DFT results

formula  space group  case  method  result  measured
hexagonal ordered Mg<sub>0.5</sub>Zn<sub>0.5</sub>O  P6<sub>3</sub>mc, no. 186  -  PBEsol  wavenumber of the lowest-lying optical phonon at the Brillouin zone centre (negative if imaginary) 78.14 1/cm; directionally averaged lattice thermal conductivity κ<sub>L</sub> at room temperature 35.76 W m⁻¹ K⁻¹; lattice thermal conductivity perpendicular to the c axis at room temperature 41.88 W m⁻¹ K⁻¹; lattice thermal conductivity parallel to c (300 K) 23.50 W m⁻¹ K⁻¹; isotropic average of the lattice thermal conductivity tensor at room temperature in the absence of isotopic disorder 38.83 W m⁻¹ K⁻¹  -
B2 PdCu  Pm-3m  +2.4% biaxial strain in the (001) plane  r²SCAN  wavenumber of the lowest-lying optical phonon at the Brillouin zone centre (negative if imaginary) 197.2 1/cm; phonon-induced electrical resistivity parallel to the basal plane at room temperature 4.115 μΩ·cm; ρ<sub>ph</sub>(300 K) along c 3.630 μΩ·cm; λ<sub>ep</sub> 0.102; electron mean free path at room temperature 34.61 nm  unstrained PdCu (Pm-3m): resistivity = 5.48 μΩ cm (polycrystal, 295 K, resistometry)
trigonal K<sub>2</sub>PdC<sub>2</sub>  P-3m1, no. 164  +1.2% uniaxial strain parallel to [0001]  vdW-DF-cx  wavenumber of the lowest-lying optical phonon at the Brillouin zone centre (negative if imaginary) 54.84 1/cm  -
rock-salt titanium carbide  -  sheared by +3.38% between the [110] and [001] axes  r²SCAN  wavenumber of the lowest-lying optical phonon at the Brillouin zone centre (negative if imaginary) 490.6 1/cm; λ<sub>ep</sub> 0.221; electron mean free path at room temperature 21.57 nm  -